{"formula": "monoclinic NaLiSrBr₄", "sg": "No. 8", "xc": "r2SCAN meta-GGA", "minimum optical phonon frequency ω_min at the Γ point (imaginary modes negative) [cm⁻¹]": 33.40}
{"formula": "SrLaO2(O2)", "sg": "Cm", "case": "(100) surface, ending in O over O, O and La, from the bulk band edges", "xc": "HSE06 hybrid DFT", "VBM depth below vacuum [eV]": 7.24}
{"formula": "rhombohedral Ag₆MnCl₁₂", "sg": "No. 148", "xc": "r2SCAN+U+rVV10", "number of electrons in occupied 4d states per Ag atom": 9.7, "Ag 4d-band center vs. EF (occupied states) [eV]": -2.82, "number of electrons in occupied 3d states per Mn atom": 5.1, "Mn 3d-band center vs. EF (occupied states) [eV]": -3.76, "number of electrons in occupied 3p states per Cl atom": 5.5, "Cl 3p-band center vs. EF (occupied states) [eV]": -2.80}
{"formula": "C15 NdIr₂", "xc": "HSE06, corrected for spin-orbit coupling", "formation energy [eV atom⁻¹]": -0.80, "measured": "formation enthalpy -202.8 kJ/mol (powder, direct synthesis calorimetry)"}
{"formula": "tetragonal Ba₄Sr₃Au", "sg": "No. 123", "xc": "r2SCAN meta-GGA", "volume scaling exponent of the magnetic moment": -0.35, "bulk modulus B [GPa]": 13.3}
{"formula": "rock-salt SrO", "sg": "Fm-3m", "case": "+1% biaxial strain in the (110) plane", "xc": "DD-r2SCANH", "calculated lowest direct band-gap energy E_dir [eV]": 5.989, "measured": "unstrained SrO (NaCl type, Fm-3m): smallest direct gap 5.79 eV (single crystal, 2 K, direct gap at X point)"}
{"formula": "orthorhombic Pd₃Co₂", "sg": "No. 65", "case": "120° spin-spiral state", "xc": "r2SCAN meta-GGA", "N(E) within ~0.4 eV of EF [states/eV per atom]": 1.054, "maximum local spin moment [μB]": 2.068, "energy relative to the state initialized with parallel spins [meV per Co atom]": 316.5}
{"formula": "monoclinic B₄C", "sg": "No. 8", "case": "O incorporated on the C sublattice, Wyckoff position 2a (0.57, 0, 0.92)", "xc": "r2SCAN with HSE06 band edges", "remark": "further charges may be stable", "average phonon energy for electron capture in charge state +2 [meV]": 35}